First-principles data

Calculations on NiAu2F8 in C2 with r2SCAN+U+rVV10 yield a Neel temperature of 2.1 K, a mean field temperature of 3.1 K, a Curie Weiss temperature of -1.5 K, a magnon bandwidth of 1.0 meV, a fastest magnon speed of 0.49 km/s and a slowest magnon speed of 0.14 km/s. Calculations on BiFeO3 in C2/m with DFT (r2SCAN) yield a Neel temperature of 629 K, a mean field temperature of 908 K, a Curie Weiss temperature of -898 K, a magnon bandwidth of 107 meV and a fastest magnon speed of 35 km/s. As measured, BiFeO3 (rhombohedral perovskite, R3c) has a Néel temperature of 367 °C (approximate). As measured, BiFeO3 (R3c) has a highest magnon energy of 72.5 meV (at 5 K, by inelastic neutron scattering, on co-aligned single crystals). Calculations on CeFeCl6 in C2/m with r2SCAN+U+rVV10 yield a Neel temperature of 5.7 K, a mean field temperature of 13 K and a Curie Weiss temperature of 4.6 K. With r2SCAN+U, we obtain for MoP2O7 in C2 a Neel temperature of 8.3 K, a mean field temperature of 17 K, a Curie Weiss temperature of -5.2 K, a magnon bandwidth of 5.7 meV, a fastest magnon speed of 2.0 km/s and a slowest magnon speed of 0.80 km/s. Calculations on GdBiCu2O2S2 in P4mm with DFT (r2SCAN) yield a Neel temperature of 3.2 K, a mean field temperature of 8.0 K, a Curie Weiss temperature of -9.1 K, a magnon bandwidth of 0.60 meV and a fastest magnon speed of 0.25 km/s. With r2SCAN+U+rVV10, we obtain for Hg2MnCl6 in C2/m a Neel temperature of 4.2 K, a mean field temperature of 10 K, a Curie Weiss temperature of 7.6 K, a magnon bandwidth of 2.2 meV, a fastest magnon speed of 0.17 km/s and a slowest magnon speed of 0.10 km/s. With DFT (r2SCAN), we obtain for Ti2CoIr2PdAl2 in P-4m2 a Neel temperature of 352 K, a mean field temperature of 450 K, a Curie Weiss temperature of 366 K and a magnon bandwidth of 279 meV. Calculations on CrTiSbO6 in P42nm with r2SCAN+U yield a Neel temperature of 5.3 K, a mean field temperature of 8.2 K, a Curie Weiss temperature of -18 K, a magnon bandwidth of 1.8 meV, a fastest magnon speed of 0.92 km/s and a slowest magnon speed of 0.61 km/s.